Simulation summary

formula  space group  case  theory  remark  result  observed
BaAu2SiSe4  I222  -  r2SCAN+rVV10  -  calculated bandgap energy 0.9 eV  -
Al4SbAs3  P-43m  conduction-band electrons  HSE06 + SOC  -  thermoelectric power at 300 K and a carrier density of 1e+18 cm⁻³ -294 uV/K; thermoelectric power at 300 K and a carrier density of 1e+19 cm⁻³ -123 uV/K; thermoelectric power at 300 K and a carrier density of 1e+20 cm⁻³ -35 uV/K  -
ZrTi2Ni4Sb4  I-42m  -  r²SCAN  -  mean Bader atomic volume of zirconium 14.1 Å³; mean Bader atomic volume of titanium 10.9 Å³; mean Bader atomic volume of nickel 16.1 Å³; mean Bader atomic volume of antimony 26.9 Å³  -
HgNiF2  Fdd2  -  r2SCAN+U shifted to the HSE06 gap  -  a-axis refractive index at 589 nm 2.42; real part of the refractive index for E ∥ b at 589 nm 2.48; n (E ∥ c, λ = 589 nm) 2.50  -
α-SnS  Pnma  interstitial H  r2SCAN+rVV10 with HSE06 band edges  -  ε(-/+) − Ev 0.91 eV; Ec − ε(-/+) 0.26 eV  -
shandite-type Co3In2S2  -  -  r²SCAN  -  mean vibrational wavenumber of the Co sublattice 210 1/cm; mean vibrational wavenumber of the In sublattice 108 1/cm; mean vibrational wavenumber of the S sublattice 301 1/cm  -
FeMnNi3  Cmcm  P = 2.5 GPa  GGA-PBEsol  doubtful: it relaxed to a cell whose proportions differ from the given one's by over 8%  calculated bandgap energy 0.0 eV  -
a-Zr-Mo-N (38 at.% Mo and 12 at.% N, balance Zr)  -  -  r²SCAN  a learned potential made the glass; some cells are partly ordered  cv (harmonic, 100 K) 0.180 J/(g K); cv (harmonic, 150 K) 0.226 J/(g K); cv (harmonic, 200 K) 0.250 J/(g K); cv (harmonic, 250 K) 0.265 J/(g K); cv (harmonic, 300 K) 0.273 J/(g K); cv (harmonic, 400 K) 0.283 J/(g K)  -
BaZrNbSe5  P-1  -  r²SCAN  -  E_form -1.6 eV/atom  -
InN  Pm-3n  -  HSE  -  calculated min. direct gap 0.97 eV  InN (P63mc): band gap 0.7 eV (photoluminescence)
niobium(100) on a ferroelectric orthorhombic hafnium oxide (100) substrate  -  -  r2SCAN+rVV10  -  d_min (film–substrate) 2.05 Å; interfacial dipole -0.20 eV  -
MnRu  Pm-3m  -  r²SCAN  -  E_form -0.1 eV/atom  -